Calculated properties

Calculations on Ba2CuPaS5 [Cmc21] with r2SCAN with spin–orbit coupling yield a valence-band spin splitting of 0.00 meV, a k-linear spin-splitting coefficient of the valence band of 0.06 eV Å and a spin splitting of the conduction band of 2 meV. With r2SCAN+rVV10, we obtain for Y3Se4 [C2/m] a number of 4d electrons per yttrium atom in filled states of 1.9, a number of 4p electrons per selenium atom in filled states of 4.7 and an occupied Se 4p band centre relative to EF of -4.18 eV. Calculations on C11H16BNO4 [P21] with r2SCAN+rVV10 yield an electron effective mass mn* (density of states) of 3.3 m_e, a conduction band effective density of states Nc at room temperature of 1.5e+20 per cm³, an energy distance from the lowest conduction band to the next of 0.07 eV, a hole effective mass of 5.0 m_e, a hole density-of-states effective mass of 6.3 m_e and a 300 K effective density of valence-band states NV of 4e+20 per cm³. Calculations on ZnMgBa [C2/m] with DFT (r2SCAN) yield a wavelength of the reflectance dip of 560 nm and a reflectance at the dip of 49 %. With RPBE, we obtain for D022 titanium trialuminide a formation energy per atom of -0.39 eV atom⁻¹. Experimentally, it has a formation enthalpy of -148 kJ/mol (at 298 K, by direct reaction calorimetry). With r2SCAN with spin–orbit coupling, we obtain for ZnNi14Co [Amm2] an orbital magnetic moment of cobalt with spins along c of 0.085 μ_B. Calculations on C8H6Cl2Cu2N4 [P21/c] with r2SCAN+rVV10 yield a K0 of 21 GPa. With PBEsol on HSE06 bands with spin–orbit coupling, we obtain for YTeH [P-6m2] (-2.4% uniaxial strain along [0001]) a directionally averaged electron mobility at room temperature of 640.9 cm²/Vs, an electron mobility along the stress direction at room temperature of 277.7 cm²/Vs, an average electron mobility perpendicular to the stress at room temperature of 822.4 cm²/Vs, a one-third of the trace of the hole mobility tensor at room temperature of 734.8 cm²/Vs, a hole mobility along the stress direction at room temperature of 248.6 cm²/Vs and a mean transverse hole mobility μh (⊥ loading axis, T = 300 K) of 977.9 cm²/Vs. With MS1, we obtain for Zn3MgSe4 [P3m1] a V/N of 23.9 Å³ per atom. Calculations on Ge on Bi's site in Bi2O2(SO4) [C2/c] with r2SCAN, against HSE06's band edges yield a donor energy level below the bottom of the conduction band of 1.96 eV, an acceptor ionization energy of 2.07 eV and a deepest defect transition level, from the nearer of the VBM and CBM of 1.96 eV. With DFT (r2SCAN), we obtain for Sc2NiCuC [P4/mmm] an ε2 at 3 eV excluding the intraband (Drude) term of 9.1 and an ε2 at 5 eV excluding the intraband (Drude) term of 7.4. Calculations on Mg25Cs2H52 [C2/m] with hybrid DFT (HSE06) yield a calculated minimum direct energy gap of 4.08 eV. With DFT (r2SCAN), we obtain for Mo2Zn9Al3 [P-3m1] a worst-axis ρ0λ of 21.4 ×10⁻¹⁶ Ω m². Calculations on Au4Sb2Te3 [C2/m] with r2SCAN+rVV10 yield an unscreened intraband plasma energy of 5.38 eV, a minimum Drude plasma frequency over polarization directions of 4.69 eV, a position of the lowest plasmon resonance of 15.38 eV, a plasmonic figure of merit −ε′/ε″ at 633 nm of 1.2, a total solar absorptance of an opaque surface of 20 % and a visible transmittance T_vis at a film thickness of 10 nm of 17 %. With r2SCAN+rVV10, we obtain for VRb2Se5 [C2] a mean Bader charge on rubidium atoms of 0.82 e, a mean Bader charge on vanadium atoms of 1.42 e and a mean Bader charge on selenium atoms of -0.61 e. Calculations on electron carriers in SnZrF6 [P2/c] with HSE06 with spin–orbit coupling yield a largest ratio of power factor to scattering time at room temperature with a thermopower of at least 100 μV/K in magnitude of 10 ×10¹⁰ W/(m K² s).